Simulation summary

r2SCAN, with independent particles predicts that BiTi8O7 (Cmmm) has an extinction coefficient k of the film at 248 nm of 1.65 and a refractive index n of the film at 248 nm of 1.40.
DFT (r2SCAN) gives Y2Hf4C3N3 (P2/c) ((2+2) SL) a cell volume per atom of 13 Å^3/atom.
DFT (r2SCAN) predicts that the Sr7Zr(BO3)6(11-20) surface (R-3) (outermost layer O, subsurface half a layer of Sr and Sr) has a specific surface energy of 0.9 J/m².
HISS+SOC gives NbGe2 (I4/mmm) (lattice parameters set to VGe2 values) a theoretical band-gap energy of 0.0 eV. Measurements on unstrained NbGe2 (P6222) find a band gap of 0 eV (a metal, no gap).